Q: What does r2SCAN give for La2YGe2 in P4/mbm?
A: The site moments (La) is 0.06 μB and the site moments (Y) is 0.19 μB.

Q: What does r²SCAN+rVV10 give for Mo$_{4}$GaTe$_{8}$ in F-43m, no. 216?
A: The site moments (Mo) is 0.21 μB.

In experiments on RhSr4O6 (R-3c), the ordered moment is 0.66 μB (for Rh, at 3 K, by neutron diffraction, on a polycrystal).
Task: estimate the r2SCAN result for RhSr$_{4}$O$_{6}$ in R-3c, no. 167.
Answer: site moments (Rh) 0.52 μB

Q: What does r2SCAN give for HfAm$_{6}$O$_{12}$ in R-3, no. 148?
A: The site moments (Am) is 5.12 μB.